Calculated properties

CaF2(111)/NaF(100) interface by r2SCAN+rVV10 -> W_sep 0.435 J/m2, shortest interfacial contact distance 2.23 Å, interface dipole potential step ΔV 0.532 eV
Fe3 Pt1 Sb8 [P2/m] by r2SCAN -> calculated E_gap 0.00 eV
CuPO4 [C2/c] by r2SCAN -> principal EFG component V_zz at the Cu site -16.1 ×10²¹ V/m², EFG asymmetry parameter η at the Cu site 0.09, magnitude of e²qQ/h at the Cu site 85.9 MHz, highest-frequency Cu NQR line 43.0 MHz, principal EFG component V_zz at the P site 0.63 ×10²¹ V/m², EFG asymmetry parameter η at the P site 0.95
Ce2 Ge1 N5 Zr1 [Cmc21] by HSE06 -> calculated E_gap 0.38 eV
Ca1 I1 O6 Tl1 [P312] by CAM-B3LYP -> calculated E_gap 6.20 eV
In5P2As2Sb [Imm2] by PET-OMAD-S (machine-learned potential) -> mean atomic volume 28.2 A^3/atom
Br6 Ni1 Pt1 [R-3] by HSE06 (remark: not the ground state; without LO-TO splitting) -> ω_max(Γ) 224 cm^-1
ordered Au3Ta0.5Nb0.5S4 [P-4m2] by r2SCAN+D3(BJ) -> enthalpy of formation -0.40 eV per atom
Ce3 Ge1 Rb3 S8 [R-3m] by r2SCAN+rVV10 -> mean atomic volume 29.4 A^3/atom
Bi1 Mg3 [P63/mmc] by r2SCAN -> real part of the dielectric function at 633 nm -11, imaginary part of the dielectric function at 633 nm 18
Ruddlesden-Popper barium orthostannate [I4/mmm] by r2SCAN+rVV10 -> mean atomic volume 16.2 A^3/atom [expt.: volume = 16.17 Å³/atom (diffraction)]
Cl7 In1 Se1 [P1] by r2SCAN+D3(BJ) -> calculated minimum vertical band gap 3.190 eV